r2SCAN+rVV10 run on Co(111) [Fm-3m] on ZnS(111)A [F-43m], coincidence cell 2 finished: shortest distance across = 2.11 Å, interface dipole = -0.532 eV
r2SCAN meta-GGA run on La2Zr2O5Se2 [I4/mmm, no. 139] finished: strongest infrared line = 254 cm-1, strongest infrared line's intensity = 4229 km/mol, total infrared intensity = 14092 km/mol, highest polar longitudinal frequency = 944 cm-1
r2SCAN+rVV10 run on MgZn2Be2Te5 [C2, no. 5] finished: net magnetic moment = 0.00 μB/atom
r2SCAN meta-GGA run on Mn3FeTe6 [R3, no. 146] finished: states at the Fermi level per eV per atom of its element (Mn 3d) = 0.16, states at the Fermi level per eV per atom of its element (Fe 3d) = 0.69, states at the Fermi level per eV per atom of its element (Te 5s) = 0.011, states at the Fermi level per eV per atom of its element (Te 5p) = 0.40
r2SCAN + spin-orbit coupling run on ZnAl2Se3S [P1], holes finished: Seebeck coefficient at 300 K (doping 1e+18 per cm³) = 638 μV/K, Seebeck coefficient at 300 K (doping 1e+19 per cm³) = 442 μV/K, Seebeck coefficient at 300 K (doping 1e+20 per cm³) = 261 μV/K, Seebeck coefficient at 300 K (doping 1e+21 per cm³) = 109 μV/K
r2SCAN meta-GGA run on CsRuF5 [C2/c, no. 15] finished: electron density of states mass = 25 m_e, effective density of conduction states at 300 K = 3.2e+21 per cm³, distance to the next conduction band of its spin = 0.00 eV, hole mass = 10 m_e, hole density of states mass = 17 m_e, effective density of valence states at 300 K = 1.8e+21 per cm³
r2SCAN+rVV10 shifted to the HSE06 gap run on F [Cmce] finished: onset of direct absorption at 1 per μm = 6.29 eV, calculated onset above band gap = 0.10 eV, onset of direct absorption at 10 per μm = 6.66 eV, direct absorption at 589 nm = 0.00 per μm, efficiency of an ideal solar cell 0.5 μm thick by direct absorption = 0.0 %
DFT (PBEsol) run on CsScS2 [C2/c, no. 15] (remark: without LO-TO splitting) finished: highest zone-center phonon frequency = 416 cm-1
LAK run on Y3Ga5O12 [Ia-3d, no. 230] finished: bulk modulus = 170 GPa; vs lab value: bulk modulus = 175 GPa (garnet, single crystal, from measured elastic constants, Brillouin scattering)
r2SCAN meta-GGA run on Ca3Mg5 [Cmmm] finished: elastic constant (C44) = 7.4 GPa, elastic constant (C55) = 32.8 GPa, elastic constant (C66) = 28.5 GPa
HSE06 hybrid DFT run on CrUOSe2 [C2/m] finished: calculated band gap = 0.00 eV
r2SCAN meta-GGA run on Na3Am2(BO3)3 [Amm2] finished: volume = 11.9 Å³/atom
r2SCAN meta-GGA run on La2PtCuAs2O2 [P-4m2] finished: electrons per atom (filled shells, La 5d) = 1.4, band centre from the Fermi level (filled shells, La 5d) = -4.10 eV, electrons per atom (filled shells, La 4f) = 0.2, band centre from the Fermi level (filled shells, La 4f) = -3.14 eV, electrons per atom (filled shells, Pt 5d) = 8.9, band centre from the Fermi level (filled shells, Pt 5d) = -4.02 eV
r2SCAN+rVV10 run on CsCuCl3 [C2/m, no. 12] finished: calculated least direct gap = 0.61 eV; vs lab value: CsCuCl3 (hexagonal, P6122): optical gap = 2.2 eV (film, 298 K, direct, UV-Vis Tauc plot)
r2SCAN+rVV10 run on AgCm2Cl8 [C2/m] finished: formation energy = -2.04 eV/atom
PBEsol+DMFT run on CoNiPt2 [P-6m2] finished: largest lasting moment of a d shell in the paramagnet = 1.497 μB, largest instantaneous moment of a d shell = 1.870 μB, mass enhancement of the quasiparticles = 2.949
r2SCAN meta-GGA run on Ru2CuZn [P4mm] finished: mean Bader basin volume (Ru) = 14.4 Å³, mean Bader basin volume (Cu) = 11.8 Å³, mean Bader basin volume (Zn) = 11.6 Å³
r2SCAN+rVV10 run on Na3V2Mn2H12 [P-4], (101) surface finished: surface energy = 0.77 J/m2
PBEsol+DMFT run on V2IrNi2Si4 [P3m1, no. 156], uniaxial [0001] strain of -2% finished: largest lasting moment of a d shell in the paramagnet = 0.790 μB, largest instantaneous moment of a d shell = 2.084 μB, mass enhancement of the quasiparticles = 1.625
r2SCAN meta-GGA run on LaCN2Cl [P21/m] finished: volume = 16.0 Å³/atom; vs lab value: volume = 15.92 Å³/atom (diffraction)
r2SCAN meta-GGA run on YbAcON [Pca21, no. 29] finished: field gradient Vzz (N) = -1.13 ×10²¹ V/m², field gradient's asymmetry (N) = 0.14, quadrupole coupling size (N) = 0.557 MHz, highest NQR line (N) = 0.438 MHz
DFT-LDA run on GaBrI2 [P-1, no. 2] finished: hole mass (harmonic mean over directions) = 0.859 m_e
r2SCAN+U run on CoTiWO6 [P-31c, no. 163] finished: formation energy = -2.33 eV/atom
r2SCAN+rVV10 run on KYCdCl6 [P-31c, no. 163] finished: nearest neighbours (Cd–Cl) = 2.63 Å, nearest neighbours (Y–Cl) = 2.64 Å, nearest neighbours (K–Cl) = 3.09 Å
r2SCAN with HSE06 band edges run on SrBe2N2 [I4/mcm, no. 140], substitutional Mn on the Be site (Mn_Be) (remark: further charges may be stable) finished: zero phonon line (hole capture at charge 0) = 1.98 eV, relaxation energy (hole capture at charge 0) = 0.69 eV, mean phonon energy (hole capture at charge 0) = 82 meV, emission peak if radiative (hole capture at charge 0) = 1.29 eV
r2SCAN meta-GGA run on Mg2NiRh2PdZn2 [P-4m2] finished: interband ε2 (0.5 eV) = 21, interband ε2 (0.75 eV) = 23, interband ε2 (1 eV) = 25, interband ε2 (1.25 eV) = 26, interband ε2 (1.5 eV) = 23, interband ε2 (2 eV) = 18
PET-OMat-S (machine-learned potential) run on TiTaPtAl5 [Pmm2, no. 25] (remark: without LO-TO splitting) finished: highest zone-center phonon frequency = 362 cm-1
r2SCAN meta-GGA run on Zr6MnSb2 [P-62m] finished: formation energy = -0.55 eV/atom
r2SCAN meta-GGA run on CaLaMg10 [Pmmm, no. 47] finished: field gradient Vzz (Ca) = 0.98 ×10²¹ V/m², field gradient's asymmetry (Ca) = 0.29, quadrupole coupling size (Ca) = 0.966 MHz, highest NQR line (Ca) = 0.205 MHz, field gradient Vzz (La) = 1.50 ×10²¹ V/m², field gradient's asymmetry (La) = 0.42
DFT (PBEsol) run on BaScSi [P4/nmm, no. 129], substitutional Al on the Si site (Al_Si), 1 of 8 replaced finished: substitution energy = 1.16 eV
r2SCAN+rVV10 with HSE06 band edges run on I-42d AgGaTe2(103) on P63/mmc MoSe2(0001) finished: valence offset (film less substrate) = 0.29 eV, conduction offset (film less substrate) = -0.05 eV
r2SCAN+rVV10 run on C30H24N10O2 [P-1] finished: field gradient Vzz (O) = 14.8 ×10²¹ V/m², field gradient's asymmetry (O) = 0.73, quadrupole coupling size (O) = 9.15 MHz, highest NQR line (O) = 2.53 MHz